TiW3Si2C6 (space group P3m1) was studied in MACE-MPA-0 (machine-learned potential) (remark: without LO-TO splitting), where its ω_max(Γ) equals 695 cm-1. CoPO3F·3H2O (space group P-1) was studied in r2SCAN+U+rVV10, where its elastic stiffness C44 equals 10.0 GPa, its elastic stiffness C55 equals 17.2 GPa, its elastic stiffness C66 equals 17.1 GPa, its elastic stiffness C14 equals -1.7 GPa, its elastic stiffness C15 equals 6.3 GPa and its elastic stiffness C16 equals -1.1 GPa. Within r2SCAN+U, MnWF6 (space group R-3) is found to have a DOS effective mass md* of the conduction band of 12 m_0, an effective conduction band density of states (300 K) of 1e+21 cm^-3, a separation between the lowest conduction band and the next one of the same spin of 2.18 eV, an energy of the opposite-spin conduction band minimum above the CBM of 1.04 eV, an effective mass of a hole (m*h) of 9.8 m_0 and a density of states effective mass of holes of 9.2 m_0. Within r2SCAN, SrCa6Mg6 (space group Immm) is found to have a volume-normalised absorption cross-section of a small spherical particle in water over 400–700 nm of 48 μm²/μm³ and a volume-normalised absorption cross-section of a small spherical particle in water over 700–1350 nm of 3.3 μm²/μm³. Within r2SCAN+rVV10, BiMnSe2I (space group C2/m) is found to have an I quadrupolar coupling magnitude of 297 MHz and a highest nuclear quadrupole resonance frequency of iodine of 89.1 MHz. CuSc6S4 (space group Cmcm) was studied in r2SCAN, where its copper 3d occupation number per atom equals 9.7, its occupied Cu 3d band centre relative to EF equals -3.24 eV, its scandium 3d occupation number per atom equals 2.0, its occupied Sc 3d band centre relative to EF equals -2.70 eV, its sulfur 3p occupation number per atom equals 4.7 and its occupied S 3p band centre relative to EF equals -5.56 eV. Within r2SCAN, LiVSeS (space group P6_3mc) is found to have a separation of the two highest valence bands in the VBM spin channel of 0.00 eV. The 151Eu nuclear gamma resonance (NGR) spectrum of Eu2AsI (space group R-3m) was studied in r2SCAN+rVV10, where its δIS (Eu, rel. to EuF3) equals -10.7 mm/s, its quadrupole coupling eQV_zz at the Eu site equals 6.36 mm/s, its Eu-site Vzz equals 5.06 ×10²¹ V/m² and its EFG asymmetry parameter η at the Eu site equals 0.00. the barium peroxide (001)/silicon(100) heterojunction, fit 2 was studied in r2SCAN+rVV10 with HSE06 band edges, where its valence band step from Si to BaO2 equals -0.389 eV and its conduction band step from Si to BaO2 equals 2.35 eV. Within PET-OMAD-S (machine-learned potential), TiVMoGa4 (space group I-4m2) is found to have an elastic stiffness c44 of 78.33 GPa, an isotropic Poisson ratio (VRH) of 0.249, a polycrystalline longitudinal sound velocity of 5.813 km s⁻¹, a S-wave velocity of the polycrystalline material of 3.358 km s⁻¹ and a θD^el of 450.7 K. Within r2SCAN, PbHgBe2Te4 (space group P3m1) is found to have a mean density of states in a window of roughly ±0.2 eV centred on EF of 0.226 states/eV per atom. wurtzite CdTe (space group P6_3mc) (+2% biaxial strain in the (11-20) plane) was studied in Stillinger-Weber (force field) (remark: without LO-TO splitting), where its ω_max(Γ) equals 166 cm-1. As measured, unstrained CdTe (F-43m) has a highest zone-centre phonon of 141 cm⁻¹ (Raman scattering). Within r2SCAN+D3(BJ), Mg2SiO4 (space group P-3m1) is found to have a wavenumber of the lowest-lying optical phonon at the Brillouin zone centre (negative if imaginary) of 153.2 cm-1, an orientationally averaged electronic relative permittivity εr,∞ of 2.713, a mean long-wavelength refractive index of 1.647 and a linear birefringence (e-ray index minus o-ray index) of 0.025. As measured, Mg2SiO4 (forsterite, Pnma) has a size of the birefringence of 0.035 (at 589 nm). As measured, Mg2SiO4 (olivine) has a refractive index of 1.651 (at 589 nm, mean index). Hole carriers in Ca2Zn2As3 (space group C2/m) was studied in HSE06 with spin–orbit coupling, where its maximum power factor divided by relaxation time at 300 K equals 8.9 ×10¹⁰ W/(m K² s), its maximum power factor divided by relaxation time at 600 K equals 17 ×10¹⁰ W/(m K² s) and its maximum power factor divided by relaxation time at 900 K equals 24 ×10¹⁰ W/(m K² s). Within r2SCAN, a chemically disordered alloy of Sn0.929Hf0.071O2 (space group P4_2/mnm) is found to have a mixing energy per atom (ΔE_mix) of 4.4 meV atom⁻¹, a regular-solution interaction parameter of 0.197 eV per shared site, a density of 7.07 g/cc and a V/V_Vegard − 1 of 0.1 %. Zr4GaC2P (space group P-6m2) was studied in r2SCAN, where its bulk modulus K equals 152 GPa. Within PBEsol+DMFT, CrRh2Sn (space group I4/mmm) is found to have a maximum long-time d-shell magnetic moment in the paramagnetic phase of 3.512 μ_B and a maximum instantaneous local moment of a d shell of 3.747 μ_B. Fe3Pd6Cu2 (space group C2/m) was studied in r2SCAN with spin–orbit coupling, where its Cu orbital magnetic moment (spin quantization axis along b) equals 0.004 μ_B. Within r2SCAN, the (010) surface of BaZnTe2O7 (space group Ama2) is found to have a valence band maximum below the vacuum level of 4.86 eV. Within r2SCAN+rVV10, the interchange of one Mo atom and one W atom in WMoS4 (space group Cmm2) (charge: 0) is found to have an energy cost of swapping two nearby atoms of 0.01 eV. NaFeAlH6 (space group P4_2/mmc) was studied in r2SCAN+rVV10, where its net spin moment equals 0.00 μ_B/atom. the InAlN (31.25% In)/InGaN (25% In) heterojunction, coherently strained to (0001)-oriented In0.375Ga0.625N was studied in HSE06 with spin–orbit coupling, where its conduction band step from In0.3125Al0.6875N to In0.25Ga0.75N equals -0.533 eV, its calculated band gap Eg of In0.3125Al0.6875N equals 2.948 eV and its calculated band gap Eg of In0.25Ga0.75N equals 2.187 eV. YGe2 (space group P6/mmm) was studied in PET-OMat-S (machine-learned potential), where its wavenumber of the lowest-lying optical phonon at the Brillouin zone centre (negative if imaginary) equals 70.50 cm-1. Within r2SCAN+rVV10 shifted to the HSE06 gap, BaYAuTe2Se (space group Cmcm) is found to have an a-axis refractive index at 589 nm of 3.45, a b-axis refractive index at 589 nm of 3.38 and a nc(589 nm) of 3.28.